Computed values

tetragonal Hf2Pd2Cu2InGa (P-4m2)
functional: DFT (r2SCAN)
average volume per atom: 16.1 Å³/atom

rhombohedral KRhSe2 (R3m)
functional: rev-vdW-DF2
average volume per atom: 23.4 Å³/atom

ScZrCu4Ga2 (P-6m2)
functional: DFT (PBEsol)
average volume per atom: 14.8 Å³/atom

half-Heusler NiMnSb (F-43m), +2.25% isotropic strain within the (001) plane
functional: PET-OMat-S (machine-learned potential)
average volume per atom: 17.7 Å³/atom
measured: unstrained NiMnSb (F-43m): volume = 17.35 Å³/atom (diffraction)